{"formula": "Zn3GaAlN4", "sg": "Cc, No. 9", "case": "neutral Ga monovacancy, 36-atom supercell", "xc": "r2SCAN+rVV10", "net spin moment of the cell [μB]": 3, "largest spin moment on one atom [μB]": 0.618}
{"formula": "PbF2(110)/Na2Te(110) junction", "xc": "r2SCAN+rVV10 with HSE06 band edges", "valence offset (film less substrate) [eV]": -2.30, "conduction offset (film less substrate) [eV]": 0.408}
{"formula": "Sc4Ag2CuAl", "sg": "R-3m, No. 166", "case": "Zn on the Ag site, site fraction 1/8", "xc": "r2SCAN+D3(BJ)+SOC", "density of states within about 0.4 eV of the Fermi level [states/eV per atom]": 0.721}
{"formula": "HgIn4As4Se", "sg": "R3m", "case": "interstitial Mg", "xc": "a hydrogen-like model (on r2SCAN+rVV10's band mass)", "remark": "a hydrogen-like estimate", "defect's donor level, below the conduction-band bottom [eV]": 0.00, "defect's deepest level, from the nearer band edge [eV]": 0.01}
{"formula": "Ni3Mn2Cr(PO4)6", "sg": "P1, No. 1", "xc": "r2SCAN+U", "mean Bader basin volume (Ni) [Å³]": 8.1, "mean Bader basin volume (Mn) [Å³]": 9.2, "mean Bader basin volume (Cr) [Å³]": 6.9, "mean Bader basin volume (P) [Å³]": 2.9, "mean Bader basin volume (O) [Å³]": 14.6}
{"formula": "ZrMnPt2", "sg": "P4/mmm, No. 123", "case": "neutral Mn-on-Pt antisite, 32-atom supercell", "xc": "r2SCAN+rVV10", "density of states within about 0.4 eV of the Fermi level [states/eV per atom]": 0.539, "spin polarisation near the Fermi level [%]": -67.54, "net spin moment of the cell [μB]": 26.62, "largest spin moment on one atom [μB]": 3.623}
{"formula": "HfZr2NiAg2Al3", "sg": "Amm2", "xc": "r2SCAN meta-GGA", "reflectance (450 nm) [%]": 46, "reflectance (550 nm) [%]": 51, "reflectance (633 nm) [%]": 53, "reflectance (650 nm) [%]": 54}
{"formula": "zircon-type ZrSiO4", "case": "interstitial Cl diffusion, -1 charge state", "xc": "CCSD(T) embedded in RPA+", "remark": "In r2SCAN a form with the displaced host atom further from the guest, or the host further rearranged, lies up to 0.5 eV below the lowest compact form; this method missed its lab check", "migration barrier (along [0 0 1]) [eV]": 0.04}
{"formula": "CdGa2Br6", "sg": "C2/c, No. 15", "xc": "r2SCAN+rVV10", "electron mass (along c) [m_e]": 1.3, "electron mass (along b) [m_e]": 1.6, "electron mass (normal to the bc plane) [m_e]": 2.5}
{"formula": "Zr5TaRh6", "sg": "C2/m, No. 12", "xc": "r2SCAN meta-GGA", "remark": "metallic, and in good metals electrons carry most of the heat", "bulk over shear modulus": 3.16, "longitudinal sound speed [km/s]": 5.15, "transverse sound speed [km/s]": 2.43, "mean sound speed [km/s]": 2.74, "Debye temperature [K]": 312, "minimum lattice thermal conductivity [W/(m K)]": 0.82}
{"formula": "La2PdPt6B", "sg": "R-3m, No. 166", "xc": "r2SCAN meta-GGA", "mean Bader basin volume (La) [Å³]": 20.5, "mean Bader basin volume (Pd) [Å³]": 17.9, "mean Bader basin volume (Pt) [Å³]": 20.6, "mean Bader basin volume (B) [Å³]": 5.2}
{"formula": "Ba5TaSb3O15", "sg": "P3m1, No. 156", "xc": "MACE-MPA-0 (machine-learned potential)", "remark": "without LO-TO splitting", "highest zone-center phonon frequency [cm-1]": 735}
{"formula": "LaAgAlSi2", "sg": "I4mm, No. 107", "xc": "rVV10", "density of states within about 0.2 eV of the Fermi level [states/eV per atom]": 0.284}
{"formula": "BiCuMo2O8", "sg": "P1", "case": "electrons", "xc": "HSE06 + SOC", "highest power factor over relaxation time (300 K) [×10¹⁰ W/(m K² s)]": 22, "highest power factor over relaxation time (600 K) [×10¹⁰ W/(m K² s)]": 38, "highest power factor over relaxation time (900 K) [×10¹⁰ W/(m K² s)]": 40}
{"formula": "RbTlO2", "sg": "R-3m", "case": "electrons", "xc": "r2SCAN + SOC", "Seebeck coefficient at 600 K (doping 1e+18 per cm³) [μV/K]": -435, "Seebeck coefficient at 600 K (doping 1e+19 per cm³) [μV/K]": -243, "Seebeck coefficient at 600 K (doping 1e+20 per cm³) [μV/K]": -88}
{"formula": "ordered Mo0.5W2.5Ir2Ni", "sg": "Cm, No. 8", "case": "+2.4% (001) biaxial strain", "xc": "r2SCAN meta-GGA", "lattice constant a [Å]": 27.35, "lattice constant b [Å]": 2.820, "lattice constant c [Å]": 4.676, "density [g/cm³]": 17.83, "mean distance to the nearest neighbour [Å]": 2.688, "shortest distance from Ni to its first shell of neighbours [Å]": 2.641}
{"formula": "RbKOsO2F4", "sg": "Cm, No. 8", "case": "under an applied pressure of 8 GPa", "xc": "HSEsol", "calculated smallest direct gap [eV]": 3.109}
{"formula": "CaCu2O4", "sg": "Pmna", "xc": "r2SCAN + SOC", "remark": "The undoped crystal's own electrons and holes change the coefficient by 10 μV/K or more up to 10¹⁹ per cm³ at 900 K, and the second set's often at heavier doping and lower temperature too. Those values, of which some even have their sign reversed, hang on the gap, and on giving electrons and holes the same relaxation time. r2SCAN usually makes a gap too narrow", "undoped carriers of each sign (600 K) [per cm³]": 1.5e+16, "undoped carriers of each sign (900 K) [per cm³]": 1.2e+18}
{"formula": "CeCo2As2", "sg": "I4/mmm", "xc": "r2SCAN meta-GGA", "field gradient Vzz (Co) [×10²¹ V/m²]": -2.67, "field gradient's asymmetry (Co)": 0.00, "quadrupole coupling size (Co) [MHz]": 27.1, "highest NQR line (Co) [MHz]": 5.81, "field gradient Vzz (As) [×10²¹ V/m²]": 14.2, "field gradient's asymmetry (As)": 0.00}
{"formula": "tetragonal lanthanum orthovanadate", "case": "H on the O site, 3.12% H doping", "xc": "HSE06 hybrid DFT", "calculated widest gap near the Fermi level [eV]": 2.386, "calculated gap between filled and empty levels [eV]": 2.386, "net spin moment of the cell [μB]": 1, "largest spin moment on one atom [μB]": 0.749, "observed": "LaVO4 (P21/c): optical gap = 3.4 eV (roughly, from a Tauc plot that assumes an indirect gap, at room temperature, by diffuse reflectance, on a polycrystal)"}
{"formula": "fergusonite cerium orthoniobate", "xc": "r2SCAN+U", "mean Bader basin volume (Ce) [Å³]": 16.9, "mean Bader basin volume (Nb) [Å³]": 9.9, "mean Bader basin volume (O) [Å³]": 13.8}
{"formula": "Sc2RhAl", "sg": "P4/mmm", "xc": "r2SCAN meta-GGA", "unscreened plasma energy of free electrons [eV]": 4.32, "least unscreened plasma energy over polarisations [eV]": 4.07, "lowest plasmon [eV]": 13.57, "sunlight absorbed by an opaque piece [%]": 46, "daylight through a 10 nm film [%]": 28, "width of hyperbolic range [eV]": 0.00}
{"formula": "amorphous Zr0.8Cu0.2", "xc": "r2SCAN meta-GGA", "remark": "a learned potential made the glass", "harmonic heat capacity (500 K) [J/(g K)]": 0.287, "harmonic heat capacity (600 K) [J/(g K)]": 0.288}
{"formula": "CaCo3(CO3)4", "sg": "P1, No. 1", "xc": "r2SCAN+U and HSE06", "remark": "signs depend on the cell's orientation", "piezoelectric strain coefficient (d11) [pC/N]": -0.6, "piezoelectric strain coefficient (d12) [pC/N]": -2.0, "piezoelectric strain coefficient (d13) [pC/N]": 2.2, "piezoelectric strain coefficient (d14) [pC/N]": -2.3, "piezoelectric strain coefficient (d15) [pC/N]": 8.6, "piezoelectric strain coefficient (d16) [pC/N]": -9.0}
{"formula": "In5As3Se3", "sg": "Pmm2", "xc": "r2SCAN+rVV10 and r2SCAN", "mean electronic permittivity": 9.13}
{"formula": "C11H18Cl3N2NbO2", "sg": "P-1, No. 2", "xc": "r2SCAN+rVV10", "energy above hull [meV/atom]": 244, "cohesive energy [eV/atom]": 4.48, "density [g/cm³]": 1.76}
{"formula": "MgNi4B4", "sg": "P42/n, No. 86", "xc": "r2SCAN meta-GGA", "plasma frequency [eV]": 3.69, "rms Fermi velocity [×10⁵ m/s]": 3.25, "resistivity times mean free path [×10⁻¹⁶ Ω m²]": 13.0, "lowest plasma frequency [eV]": 3.27, "highest plasma frequency [eV]": 4.40, "resistivity times mean free path along best axis [×10⁻¹⁶ Ω m²]": 10.1}
{"formula": "Rb2PbSi3O9", "sg": "P63/m, No. 176", "xc": "r2SCAN meta-GGA", "formation energy [eV/atom]": -2.5}
{"formula": "Sb2I2F11", "sg": "C2, No. 5", "xc": "r2SCAN+rVV10", "states at the Fermi level [per eV per atom]": 0.18}
{"formula": "Sr3Pd2Cu3", "sg": "Cmcm, No. 63", "xc": "r2SCAN meta-GGA", "absorption of a small sphere in water (400 to 700 nm) [μm²/μm³]": 26, "absorption of a small sphere in water (700 to 1350 nm) [μm²/μm³]": 8.6}
{"formula": "Y3Si5/Si(001) metal-semiconductor junction, with segregated Sn", "xc": "r2SCAN with HSE06 band edges", "remark": "this method failed its lab check", "electron barrier [eV]": 0.56, "hole barrier [eV]": 0.56}
{"formula": "AgIrO3", "sg": "P-1", "xc": "r2SCAN meta-GGA", "resistivity times mean free path along worst axis [×10⁻¹⁶ Ω m²]": 352}